Calculations on ZnN6 in C2 with TPSSh yield a computed band gap Eg of 4.47 eV. Calculations on orthorhombic Al5Si in Cmmm with r²SCAN yield a computed band gap Eg of 0.00 eV. Calculations on triclinic ordered HgAs0.75P1.25 in P1 with HSE yield a computed band gap Eg of 1.38 eV. Calculations on trigonal ordered Hf0.5Zr1.5PbC in P3m1 with HSE yield a computed band gap Eg of 0.00 eV. With r²SCAN, we obtain for tetragonal hafnium oxide a computed band gap Eg of 5.26 eV. In experiments on HfO2 (phase not stated), the band gap is 6.0 eV. With HSE, we obtain for trigonal CaNdInBr6 in P-31c (remark: 4f levels left out) a computed band gap Eg of 3.61 eV. With GW (G₀W₀@HSE06), we obtain for ZnCoFe4O8 in F-43m a computed band gap Eg of 2.58 eV. Experimentally, ZnCoFe4O8 (alloy, Fd-3m) has a band gap of 1.31 eV (diffuse reflectance). With r²SCAN, we obtain for Sc3ZrN3 in I-43m a computed band gap Eg of 0.00 eV. Calculations on tetragonal BaCd3S4 in P4/mmm (at 2 GPa) with r²SCAN yield a computed band gap Eg of 0.35 eV. Calculations on Cs3Sn2Br9 in P-3m1 with HSE yield a computed band gap Eg of 0.00 eV. Calculations on orthorhombic CsO2Cl in Cmcm (+3% biaxial strain in the (100) plane) with r²SCAN yield a computed band gap Eg of 2.91 eV. With HSE, we obtain for monoclinic Fe8SiO12 in P2_1/m a computed band gap Eg of 1.46 eV. Calculations on trigonal TiSnTe4 in P3m1 (+0.75% biaxial strain in the (0001) plane) with HSE yield a computed band gap Eg of 0.00 eV. With rVV10, we obtain for monoclinic LiMnCl6 in C2/m (remark: doubtful: the gap is so narrow that the bands may be crossed or inverted) a computed band gap Eg of 0.10 eV. Calculations on monoclinic WSi3 in P2_1/m with r²SCAN yield a computed band gap Eg of 0.00 eV. Calculations on K2BiPuSe4 in P2/m with HSE yield a computed band gap Eg of 1.90 eV. Calculations on orthorhombic tantalum(V) nitride in Cmcm (+3% uniaxial strain along [001], other dimensions held) with HSE12s yield a computed band gap Eg of 2.20 eV. Calculations on orthorhombic SnP2 in Cmmm with HSE yield a computed band gap Eg of 0.00 eV. With HSE, we obtain for monoclinic KBiCrCl6 in C2/c a computed band gap Eg of 3.14 eV. With HSE, we obtain for hexagonal dinickel boride in P6_3/mmc a computed band gap Eg of 0.00 eV. Experiment gives Ni2B (I4/mcm) a band gap of 0 eV (metallic, no gap). Calculations on monoclinic ordered AsSeI0.25Br0.75 in Cm with HSE06+D3(BJ) yield a computed band gap Eg of 1.58 eV. Calculations on cubic K2MgPuO6 in Fm-3m with HSE yield a computed band gap Eg of 2.21 eV. With HSE, we obtain for tetragonal Rb3TlF6 in I4/mmm a computed band gap Eg of 4.93 eV. With HSE, we obtain for trigonal Ra5Nb4O15 in P-3m1 a computed band gap Eg of 4.14 eV. Calculations on monoclinic VNO in P2_1/c (on the lattice of NbNO) with HSE yield a computed band gap Eg of 1.13 eV. With HSE, we obtain for orthorhombic RbNaCuF6 in Ima2 a computed band gap Eg of 0.00 eV. Calculations on cubic samarium oxide in Ia-3 (no spin) with HSE (remark: 4f levels left out) yield a computed band gap Eg of 5.28 eV. In experiments on Sm2O3 (cubic, Ia-3), the band gap is 5.0 eV. Calculations on cubic Mg17In12 in I-43m with r²SCAN yield a computed band gap Eg of 0.00 eV. With WC, we obtain for tetragonal AuHg2GaTe4 in I-42m a computed band gap Eg of 0.00 eV. With r²SCAN+rVV10, we obtain for Cs3Y3HfS8 in R-3m a computed band gap Eg of 2.21 eV. With GGA-PBEsol, we obtain for ScCu2GeP in I4mm (on the lattice of YCu2GeP) a computed band gap Eg of 0.00 eV. With r²SCAN, we obtain for Zr3Co4Ge4 in Immm (-1.6% biaxial strain in the (001) plane) a computed band gap Eg of 0.00 eV.